DFT results

- RhAu5Zn6 (space group Immm): r²SCAN volume 15.2 Å³ per atom
- BaAg₂ZnSb (space group Imm2): HISS volume 25.4 Å³ per atom
- FrCl (space group Pm-3m): r²SCAN+rVV10 volume 36.3 Å³ per atom
- Cu₂NiWS₆ (space group P2₁): r²SCAN+rVV10 volume 20.0 Å³ per atom
- Y2UC3 (space group C2/m): HSE volume 15.8 Å³ per atom
- A15 Nb₃Sb, +2.4% biaxial strain in the (110) plane: vdW-DF3-opt2 volume 18.7 Å³ per atom; vs measured: unstrained Nb3Sb (Pm-3n): volume 18.19 Å³/atom (diffraction)
- CoPdNi₂ (space group R3m), +2.4% biaxial strain in the (0001) plane: EAM (force field) volume 12.5 Å³ per atom
- BiO₂ (space group Pnna): r²SCAN volume 14.9 Å³ per atom; vs measured: BiO2 (P21/m): volume 23.80 Å³/atom (298 K, diffraction)
- CoAl8 (space group I4/mmm): GGA-PBEsol volume 14.9 Å³ per atom
- ScIn(PO₄)₂ (space group I-4m2): r²SCAN volume 10.8 Å³ per atom
- EuY3(PO4)4 (space group Cm): r²SCAN volume 12.1 Å³ per atom
- BaSiO3 (space group P-1): r²SCAN volume 16.2 Å³ per atom